First-principles data

* MoMn₄SiC in #36: DFT (r2SCAN) Mo 4d electron count per atom (filled states) 5.4, occupied Mo 4d band centre relative to E_F -2.77 eV, Mn 3d electron count per atom (filled states) 5.7, occupied Mn 3d band centre relative to E_F -2.63 eV, Si 3p electron count per atom (filled states) 3.2, occupied Si 3p band centre relative to E_F -4.30 eV
* Pm-3m CsPbBr3(100) on P-4m2 AlGaAs2(100) [zincblende (110)]: r2SCAN+rVV10 W_sep 0.79 J m-2, shortest distance across the interface 2.40 Å, interface dipole potential step ΔV -0.94 eV
* Hf₂AlN MAX phase: DFT (r2SCAN) phonon contribution to the Helmholtz free energy (T = 50 K) 48 meV atom⁻¹, phonon contribution to the Helmholtz free energy (T = 100 K) 46 meV atom⁻¹, phonon contribution to the Helmholtz free energy (T = 200 K) 32 meV atom⁻¹, phonon contribution to the Helmholtz free energy (T = 298 K) 9 meV atom⁻¹, phonon contribution to the Helmholtz free energy (T = 600 K) -100 meV atom⁻¹, phonon contribution to the Helmholtz free energy (T = 1000 K) -302 meV atom⁻¹
* yttrium iron iridium boride (Y₂Fe₂Ir₃B₄) in #69: r2SCAN+SOC magnetic anisotropy constant K 1.41 MJ/m³, MAE 0.65 meV per magnetic atom
* ordered Ge₀.₅Si₂.₅N₄ in #216, -0.8% uniaxial strain along [111]: DFT (PBEsol) min. optical phonon freq. at Γ (imag. as negative) 283.4 cm⁻¹, isotropic average of the lattice thermal conductivity tensor at 300 K 84.95 W/mK, phonon thermal conductivity perpendicular to the c-axis at 300 K 84.27 W/mK, c-axis component of the lattice thermal conductivity tensor at 300 K 86.33 W/mK, κ_l,avg (300 K, no isotope scattering) 90.83 W/mK
* HfTaCr in Imma: MS-PBEl calculated E_g 0.0 eV
* C₅H₈NO₄Tl in #4: r2SCAN+rVV10 elastic tensor component C46 0.2 GPa
* lanthanum rhodium nitride (LaRhN) in #131: DFT (r2SCAN) principal EFG component V_zz at the La site -3.40 ×10²¹ V/m², asymmetry parameter η of the La EFG tensor 0.00, La quadrupolar coupling constant C_Q (absolute value) 16.9 MHz, highest zero-field quadrupole resonance frequency of the La nuclei 3.63 MHz, principal EFG component V_zz at the Rh site -14.1 ×10²¹ V/m², asymmetry parameter η of the Rh EFG tensor 0.12
* Ti₅Si₄(001)/KH(110) interface: r2SCAN+rVV10 (remark: this method failed a lab check: work of separation) W_sep 1.16 J m-2
* Y₃ZnNiCuAl₃ in #174: PET-OMat-S (machine-learned potential) min. optical phonon freq. at Γ (imag. as negative) 110.3 cm⁻¹
* strontium zirconium oxide (Sr₆ZrO₈) in #225, +4.5% uniaxial strain along [111]: DFT (r2SCAN) (remark: without LO-TO splitting) ω_max(Γ) 563 cm⁻¹
* SrTeO3 in P21/c: DFT (r2SCAN) bandgap pressure coefficient α_P -25.3 meV/GPa, calculated ∂E_g/∂(ln V) 1.17 eV, calculated hydrostatic deformation potential of the lowest direct gap (dE/d ln V) 1.66 eV, K 46.4 GPa
* wurtzite gallium(III) nitride, neutral N vacancy (V_{N}), N-rich: DFT (r2SCAN) E_form 4.0 eV
* V7Fe6 in R-3m: DFT (r2SCAN) (remark: metallic, and in good metals electrons carry most of the heat) Pugh's ductility index (B/G) 1.89, P-wave velocity V_P 6.58 km s⁻¹, shear wave velocity 3.66 km s⁻¹, Debye-averaged speed of sound 4.08 km s⁻¹, Debye temp. 526 K, glass limit of κ_lat 1.5 W/mK
* BaBiBS₄ in #12: hybrid DFT (HSE06) calculated E_g 2.8 eV; vs measured: band gap 2.34 eV (experimental value quoted from Geng et al.)
* TiN(100)/CsPbF₃(100) interface: r2SCAN+rVV10 (remark: this method failed a lab check: work of separation) W_sep 0.56 J m-2
* Pnma Ni2Si(101) on R-3m Bi2Te2S(0001): r2SCAN+rVV10 shortest distance across the interface 2.42 Å
* NaLuS2 in R-3m, +3% biaxial strain in the (0001) plane, other dimensions held: OFR2 strain energy per atom 16.26 meV atom⁻¹, average in-plane stress (tensile positive) 4.076 GPa
* K2Li2SeTe in P4mm, -2.4% uniaxial strain along [110]: DFT (PBEsol) static k value 9
* wolframite-type scandium niobate in #13: DFT (r2SCAN) highest LO frequency of the IR-active modes 850 cm⁻¹
* C₃₆H₂₀N₁₀O₁₀Pb₂ in #2: r2SCAN+rVV10 mean Bader charge on lead atoms 1.46 e, mean Bader charge on carbon atoms 0.34 e, mean Bader charge on oxygen atoms -0.84 e, mean Bader charge on nitrogen atoms -0.86 e, mean Bader charge on hydrogen atoms 0.10 e
* Nb-Co-Zn compound Nb₂Co₃Zn in #194: DFT (r2SCAN) average interband ε₂ between 800 and 2500 nm 53
* EuYF5 in C2/c: DFT (r2SCAN) Eu 5d electron count per atom (filled states) 0.6, VBM-referenced center of mass of the occupied Eu 5d partial DOS -8.37 eV, Eu 4f electron count per atom (filled states) 7.0, VBM-referenced center of mass of the occupied Eu 4f partial DOS -0.09 eV, Y 4d electron count per atom (filled states) 0.9, VBM-referenced center of mass of the occupied Y 4d partial DOS -8.69 eV
* ScF3 in P6/mmm: DFT (r2SCAN) average QTAIM atomic volume of Sc 8.2 Å³, average QTAIM atomic volume of F 16.5 Å³